## TaMoSe2Te2 (space group P3m1), +0.8% biaxial strain in the (0001) plane
r²SCAN+rVV10 results
volume: 24 Å³ per atom

## Ba2SrSc (space group F-43m)
AM05+SOC results
volume: 45 Å³ per atom

## Au<sub>2</sub>CuSn (space group Fm-3m, cubic)
rev-vdW-DF2 results
volume: 18 Å³ per atom

## Li2TiF6 (space group P-31c)
r2SCAN results
volume: 19 Å³ per atom
measured: Li2TiF6 (P42/mnm): volume = 10.64 Å³/atom (diffraction)

## Mo<sub>4</sub>AuC<sub>2</sub>As (space group P-6m2, hexagonal)
r2SCAN results
volume: 14 Å³ per atom

## TaNbSb<sub>2</sub> (space group C2/m, monoclinic)
r²SCAN+rVV10 results
volume: 21 Å³ per atom

## Fe<sub>7</sub>Cu (space group Fm-3m, cubic)
HSE06 results
volume: 13 Å³ per atom

## Ca<sub>2</sub>MgIn<sub>2</sub> (space group C2/m, monoclinic)
r2SCAN results
volume: 29 Å³ per atom